DFT results

- mercury(II) hydride in P42/mnm: DFT (PBEsol) K0 14 GPa
- PdRh in P63/mmc, spin-restricted: r2SCAN meta-GGA K0 232 GPa [expt.: Rh0.5Pd0.5 (fcc solid solution, Fm-3m): bulk modulus 223 GPa (300 K, synchrotron XRD in diamond anvil cell)]
- BaH2SI2 in Pnma: r2SCAN+rVV10 K0 17 GPa
- NpZnBaN3 in P21/m: r2SCAN meta-GGA K0 94 GPa
- TaSc2NaC2 in P63/mmc, spin-restricted: r2SCAN meta-GGA K0 71 GPa
- α-magnesium metal: DFT (PBEsol) K0 38 GPa [expt.: bulk modulus 36.8 GPa (hcp, powder, 300 K, energy-dispersive synchrotron XRD)]
- Ru2LaP2 in I4/mmm: PET-OMAD-S (machine-learned potential) K0 110 GPa [expt.: bulk modulus 105 GPa (ThCr2Si2-type tetragonal (uncollapsed), single crystal, high-pressure single-crystal x-ray diffraction)]
- NiIn2 in I4/mcm: DFT (PBEsol) K0 91 GPa
- CSi13 in R3: DFT (PBEsol) K0 104 GPa
- antifluorite Mg2Sn in Fm-3m, at 1 GPa: DFT (PBEsol) K0 48 GPa [expt.: Mg2Sn (Fm-3m) at ambient pressure: bulk modulus 41.3 GPa (single crystal, from measured single-crystal elastic constants)]
- ordered Ta0.8Nb0.2C in C2/m: PET-OMAD-S (machine-learned potential) K0 301 GPa
- ordered Ge0.75Si0.25 in P-4m2: DFT (PBEsol) K0 74 GPa
- Os3CeB2 in P6/mmm: r2SCAN meta-GGA K0 276 GPa
- TlPdGd in P-62m: r2SCAN meta-GGA K0 89 GPa
- Tl2MnTeO6 in P-31c: r2SCAN+rVV10 K0 40 GPa
- V16Ta5Ti3 in P-43m: r2SCAN meta-GGA K0 177 GPa
- Nb2TaVC4 in I-4m2: r2SCAN meta-GGA K0 316 GPa
- vacancy-ordered double perovskite Rb2SnBr6 in Fm-3m: DFT (PBEsol) K0 13 GPa [expt.: bulk modulus 13.3 GPa (Brillouin scattering / ultrasonics)]
- Rb2SeBr2F4 in I4/mmm: r2SCAN+rVV10 K0 19 GPa
- Mo2WNb in Fm-3m: DFT (PBEsol) K0 268 GPa
- IrLi4N2 in Immm: r2SCAN meta-GGA K0 54 GPa
- Hf2BSe in P63/mmc: DFT (PBE) K0 138 GPa
- Ge3C in P-4m2: PET-OMAD-S (machine-learned potential) K0 103 GPa
- ordered Sc0.5Al0.5N in R-3m: DFT-LDA K0 247 GPa